[measured] Mg6MnO8 (Fm-3m, Z = 4, powder): volume of the conventional unit cell = 588.9 Å³
[measured] Mg3Sb2 (La2O3 type, P-3m1, 5 atoms per cell, alpha form): volume of the conventional unit cell = 131.7 Å³
[measured] H5C5NO (P41212, 48 atoms per cell, 295 K, diffraction): volume of the conventional unit cell = 418.9 Å³
[measured] SrPdGe3 (BaNiSn3 type, I4mm, 10 atoms per cell, powder, X-ray Rietveld refinement): volume of the conventional unit cell = 205.3 Å³